Computed values

Calculations on the Ge self-interstitial in Bi2GeO5 in Cmc2_1 with DD-RSH-CAM (remark: further charges may be stable) yield a zero phonon line (hole capture at charge +3) of 2.97 eV and a mean phonon energy (hole capture at charge +3) of 39 meV.
Calculations on PbRbPSe4 in P2_1/m with r²SCAN+rVV10 yield a mean Bader basin volume (Rb) of 28.7 Å³, a mean Bader basin volume (Pb) of 25.0 Å³, a mean Bader basin volume (P) of 14.3 Å³ and a mean Bader basin volume (Se) of 35.0 Å³.
Calculations on Sr3Sb2O in Cmcm with r²SCAN+rVV10 yield a wavelength (dip in reflectance) of 460 nm and a reflectance (dip in reflectance) of 18 %.
Calculations on ScMgLiBr6 in P-31c with r²SCAN+rVV10 yield a quadrupole coupling size (Mg) of 0.038 MHz, a highest NQR line (Mg) of 0.011 MHz, a field gradient Vzz (Sc) of 0.055 ×10²¹ V/m², a field gradient's asymmetry (Sc) of 0.00, a quadrupole coupling size (Sc) of 0.293 MHz and a highest NQR line (Sc) of 0.063 MHz.
Calculations on Y4Ge3 in I-43d with r²SCAN (remark: only rough, in a semimetal) yield a ratio of the second-greatest to the greatest of the three principal plasma energies of 1.
With r²SCAN, we obtain for Cu9Ti2O22B6 in P-1 a volume of 11.0 Å³/atom. As measured, Cu9Ti2O22B6 (P-1) has a volume of 10.87 Å³/atom (diffraction).
With r²SCAN, we obtain for HgLi3 in Fm-3m a states at the Fermi level of 0.39 per eV per atom.
With GGA-PBEsol, we obtain for Y2Sc2AlN5 in R3m a bulk modulus of 196 GPa.
With r²SCAN, we obtain for AlInTl2F6 in R-3 an electrons per atom (filled shells, In 5p) of 0.5, a band centre from the valence band top (filled shells, In 5p) of -4.64 eV, an electrons per atom (filled shells, Al 3p) of 0.5, a band centre from the valence band top (filled shells, Al 3p) of -5.38 eV, an electrons per atom (filled shells, F 2p) of 5.6 and a band centre from the valence band top (filled shells, F 2p) of -4.06 eV.
Calculations on L12 SnNi3 with r²SCAN yield an elastic constant (C11) of 267 GPa, an elastic constant (C12) of 147 GPa and an elastic constant (C44) of 110 GPa.
Calculations on UCeRb2N4 in P2/m with r²SCAN yield a mean electron mass of 4.30 m_e.
With HSE06 with spin–orbit coupling, we obtain for electrons in wurtz-stannite GaCd2AgSe4 a Seebeck coefficient at 300 K (doping 1e+18 per cm³) of -224 μV/K and a Seebeck coefficient at 300 K (doping 1e+19 per cm³) of -77 μV/K.
Calculations on RbTlS2O8 in R32 with r²SCAN yield a distance to the next valence band of 0.00 eV.
With r²SCAN, we obtain for RhNi7 in Fm-3m an electrons per atom (filled shells, Ni 3d) of 8.8, a band centre from the Fermi level (filled shells, Ni 3d) of -2.36 eV, an electrons per atom (filled shells, Rh 4d) of 8.4 and a band centre from the Fermi level (filled shells, Rh 4d) of -3.24 eV.
With r²SCAN with HSE06 band edges, we obtain for a B atom occupying a Si lattice site in K6Si2O7 in P2_1/c a zero phonon line (electron capture at charge 0) of 2.71 eV, a relaxation energy (electron capture at charge 0) of 1.64 eV, a mean phonon energy (electron capture at charge 0) of 60 meV and a lower bound on the Huang Rhys factor (electron capture at charge 0) of 27.3.
Calculations on CrGaNiO4 in P4_122 with r²SCAN+U yield a hole mass (along c) of 5.5 m_e.
Calculations on EuNpP2O8 in P-1 with r²SCAN+U yield a mean Bader charge (Eu) of 2.05 e, a mean Bader charge (Np) of 2.52 e, a mean Bader charge (P) of 3.88 e and a mean Bader charge (O) of -1.54 e.
With GGA-PBEsol, we obtain for ScY3C2Se2 in P3m1 a theoretical band gap of 0.00 eV.
With HSE, we obtain for ScCuKSe3 in P2_1/m a theoretical band gap of 0.00 eV.
With r²SCAN+rVV10, we obtain for Na2PdBr5 in Cmcm an electrons per atom (filled shells, Pd 4d) of 8.7, a band centre from the Fermi level (filled shells, Pd 4d) of -3.16 eV, an electrons per atom (filled shells, Br 4p) of 5.4 and a band centre from the Fermi level (filled shells, Br 4p) of -2.32 eV.
Calculations on electrons in Hg2Cr2O8·H2O in C2/c with HSE06 with spin–orbit coupling yield a highest power factor over relaxation time (300 K) of 14 ×10¹⁰ W/(m K² s), a highest power factor over relaxation time (600 K) of 16 ×10¹⁰ W/(m K² s) and a highest power factor over relaxation time (900 K) of 17 ×10¹⁰ W/(m K² s).
With GGA-PBEsol, we obtain for GaIn4As4N in Imm2 a theoretical band gap of 0.00 eV.
With r²SCAN with HSE06 band edges, we obtain for a Tb-site vacancy in Ho3TbS6 in P2_1/m (remark: further charges may be stable; 4f levels left out) a transition level above valence band (+1/-1) of 0.67 eV, a transition level below conduction band (+1/-1) of 1.22 eV, a transition level above valence band (-1/-3) of 0.95 eV and a transition level below conduction band (-1/-3) of 0.94 eV.
Calculations on SnPd6Y in P4/mmm with r²SCAN yield an absorption of a small sphere in water (400 to 700 nm) of 14 μm²/μm³ and an absorption of a small sphere in water (700 to 1350 nm) of 3.7 μm²/μm³.